DFT results

When rock-salt TiN is calculated with r2SCAN, from the Fermi surface, the average plasma frequency ω_p is 7.86 eV. Experiment gives it a plasma energy of 7 eV.
We ran r2SCAN, from the Fermi surface on RhSn (P2_1/c, No. 14) and found that its average plasma frequency ω_p is 2.03 eV.
We ran r2SCAN, from the Fermi surface on Bi2Te3-type In2Te3 and found that its average plasma frequency ω_p is 2.79 eV.
When LuScIr (Pnma, No. 62) is calculated with r2SCAN, from the Fermi surface, the average plasma frequency ω_p is 2.22 eV.
We ran r2SCAN, from the Fermi surface on 3R-TaS2 and found that its average plasma frequency ω_p is 3.04 eV. Experiment gives TaS2 (P63/mmc) a plasma energy of 2.98 eV (single crystal, in the basal plane, in-plane reflectivity).
We ran r2SCAN+rVV10, from the Fermi surface on TiPtGa (P63/mmc) and found that its average plasma frequency ω_p is 3.55 eV.
When ErPtSi (Pnma, No. 62) is calculated with r2SCAN, from the Fermi surface, the average plasma frequency ω_p is 4.22 eV.
When KCu4S3 (P4/mmm, No. 123) is calculated with r2SCAN+rVV10, from the Fermi surface, the average plasma frequency ω_p is 2.23 eV.
We ran r2SCAN, from the Fermi surface on CsRuCuAs2 (I-4m2) and found that its average plasma frequency ω_p is 3.70 eV.
When Sr3Tl2Br2 (I4/mmm) is calculated with r2SCAN+rVV10, from the Fermi surface, the average plasma frequency ω_p is 3.90 eV.
When Sr2Pr5Pt7 (Cmcm, No. 63) is calculated with r2SCAN+rVV10, from the Fermi surface, the average plasma frequency ω_p is 3.79 eV.
When Li4ZnAl3 (P-4m2, No. 115) is calculated with r2SCAN, from the Fermi surface, the average plasma frequency ω_p is 5.52 eV.